* Mo1 O6 Sr2 V1 [Cmme, orthorhombic]: HSE06 calculated E_gap 0.70 eV
* Ge3 Ni2 O8 [C2/m, monoclinic]: r²SCAN+U splitting between the top valence band and the next same-spin band 0.32 eV
* AgInTe2 [R3m]: PBEsol longitudinal acoustic velocity (polycrystalline average) 3.077 km s⁻¹, aggregate shear-wave velocity VS 1.327 km s⁻¹, Debye temperature from elastic wave velocities 139.0 K; vs lab value: AgInTe2 (I-42d): Debye temperature = 155.9 K (extrapolated to 0 K); AgInTe2 (diamond-like, I-42d): longitudinal speed of sound = 3.159 km/s (ceramic, ultrasonic resonance interference), transverse speed of sound = 1.516 km/s (ceramic, ultrasonic resonance interference)
* Cl6 Co1 Cs1 Mn1 [C2, monoclinic]: HSE06 largest sphere-integrated Mn moment magnitude 3.75 Bohr magnetons, largest sphere-integrated Co moment magnitude 2.67 Bohr magnetons
* hexagonal Al5C3N(0001) on a cubic CeO2(111) substrate: r²SCAN+rVV10 work of separation (WoS) 1.05 J m-2, minimum atom–atom distance between film and substrate 1.90 Å, interfacial dipole shift -0.15 eV
* Al1 In2 N3 [P-3m1, trigonal], at 6 GPa: PBEsol softest optical mode frequency at q = 0 (negative if unstable) 119.7 cm⁻¹, κl,avg (300 K) 11.64 W/(m K), in-plane (⊥ c) lattice thermal conductivity at 300 K 11.18 W/(m K), c-axis lattice thermal conductivity at 300 K 12.54 W/(m K), isotopically pure lattice thermal conductivity κ_pure at 300 K, averaged over x, y and z 11.65 W/(m K)
* PuMgRuRh [F-43m]: r²SCAN real relative permittivity (n² − k²) at 633 nm 1.3, imaginary dielectric function ε2(633 nm) 22
* C1 Ge1 Si8 [R3m, rhombohedral], +1% biaxial strain in the (10-10) plane: PET-OMat-S (machine-learned potential) softest optical mode frequency at q = 0 (negative if unstable) 70.02 cm⁻¹
* Ba3 Fe2 O9 Ti1 [P63mc, hexagonal], at 300 K: r²SCAN+U phonon frequency below which 50% of the heat is carried for a grain size of 100 nm 67 cm⁻¹, phonon frequency below which 90% of the heat is carried for a grain size of 100 nm 258 cm⁻¹
* H3 Mg1 Ni2 [I4/mmm, tetragonal]: r²SCAN volumetric mass density 5.18 g/cm3, energy relative to competing phases 11 meV/atom, atomization energy per atom 3.19 eV atom⁻¹, density of states at the Fermi level 0.18 per eV per atom
* As8 Hf5 Sc3 [R-3m, rhombohedral]: r²SCAN cell volume per atom 19.9 Å³/atom
* In1 Sb3 [Cmcm, orthorhombic]: r²SCAN+rVV10 EFG tensor eigenvalue Vzz for In 2.52 ×10²¹ V/m², asymmetry parameter η of the In EFG tensor 0.29, In quadrupolar coupling constant CQ (absolute value) 47.1 MHz, highest nuclear quadrupole resonance frequency of indium 7.79 MHz
* Bi2NiF8 [C2/m]: r²SCAN+U+rVV10 shortest Ni–F distance 1.99 Å, shortest Bi–F distance 2.23 Å
* SnS2 on HfNCl: HSE06 with r²SCAN's spin-orbit shift calculated band gap Eg of HfNCl 3.373 eV, calculated band gap Eg of SnS2 2.457 eV
* Ga1 In1 Se2 Te2 Zn1 [P1, triclinic]: r²SCAN+rVV10 formation energy -0.59 eV atom⁻¹
* Br1 Hg1 I1 [Cmc21, orthorhombic]: HSE06 calculated E_gap 2.96 eV; vs lab value: Br1 Hg1 I1 (alloy, Cmc21): band gap = 2.7 eV (approximate absorption edge from UV-vis diffuse reflectance)